DFT results

Task: estimate the rev-vdW-DF2 result for TlSe-type InTlSe2.
Answer: calculated electronic band gap 0.41 eV
In experiments on it, the band gap is 1.1 eV.

Task: estimate the DD-r2SCANH with spin-orbit coupling result for cubic PbF2.
Answer: calculated electronic band gap 6.87 eV
In experiments on PbF2 (Fm-3m), the band gap is 5.0 eV (cubic).

Task: estimate the PBEsol result for ordered Hf0.25Ti0.75N (P4/mmm) (-1.5% biaxial strain in the (100) plane).
Answer: calculated electronic band gap 0.00 eV

Task: estimate the HSEsol result for MgK2SiS4 (C2).
Answer: calculated electronic band gap 4.00 eV

Task: estimate the PBEsol result for HfC2 (P6/mmm).
Answer: calculated electronic band gap 0.00 eV

Q: What does r2SCAN+U+rVV10 give for TiCsBr3 (P6_3/mmc)?
A: The calculated electronic band gap is 1.90 eV.

Q: What does GW (G₀W₀@r2SCAN) give for scheelite-type ReAgO4?
A: The calculated electronic band gap is 4.12 eV.

Q: What does HSE06 give for ZnHg2S3 (P3m1)?
A: The calculated electronic band gap is 0.68 eV.

Q: What does PBE give for MoTiGe (P3m1)?
A: The calculated electronic band gap is 0.00 eV.

Q: What does PBE0 give for rutile GeO2 (P4_2/mnm) (+1% biaxial strain in the (001) plane)?
A: The calculated electronic band gap is 4.23 eV.
When unstrained GeO2 (rutile, P42/mnm) is measured, the band gap is 4.6 eV (single crystal, spectroscopic ellipsometry).

Task: estimate the r2SCAN+rVV10 result for Sb2NH3O3 (P31m).
Answer: calculated electronic band gap 3.10 eV

Task: estimate the HSE06 result for Tl4Cs2SbF9 (P1).
Answer: calculated electronic band gap 4.23 eV

Task: estimate the HSE06 result for CrCl2 (Pnnm).
Answer: calculated electronic band gap 3.50 eV

Q: What does DD-RSH-CAM with spin-orbit coupling give for Na2SbAsSe4 (P1)?
A: The calculated electronic band gap is 1.71 eV.

Task: estimate the HSE06 result for cubic perovskite HfPbO3 (started as Pmmm).
Answer: calculated electronic band gap 3.53 eV
In experiments on HfPbO3 (perovskite, Pbam), the band gap is 3.4 eV (optical measurement).

Task: estimate the HSE06 result for KWF7 (Cmcm).
Answer: calculated electronic band gap 6.15 eV

Task: estimate the r²SCAN result for AlTcZr2 (P4/mmm).
Answer: calculated electronic band gap 0.00 eV

Task: estimate the PBE+D3(BJ) result for VSnS2Se2 (P-3m1).
Answer: calculated electronic band gap 0.00 eV

Task: estimate the GW (G₀W₀@PBE) result for 3C-SiC (F-43m) (+5.4% shear strain between [001] and [110]).
Answer: calculated electronic band gap 1.86 eV
Experimentally, unstrained SiC (3C, F-43m) has a band gap of 2.2 eV (bulk).

Q: What does r²SCAN give for CsTiVF6 (Imma)?
A: The calculated electronic band gap is 0.12 eV.

Task: estimate the HSE06 result for rock-salt PbTe (Fm-3m).
Answer: calculated electronic band gap 1.13 eV
Experimentally, it has a band gap of 0.3 eV (298 K).

Task: estimate the r2SCAN+rVV10 result for FrAs4O6Cl (P6/mmm).
Answer: calculated electronic band gap 3.91 eV

Q: What does HSE06 give for HgAu2TeS (P31)?
A: The calculated electronic band gap is 2.69 eV.

Task: estimate the r2SCAN+D3(BJ) result for InBaO2I (Cmcm).
Answer: calculated electronic band gap 2.90 eV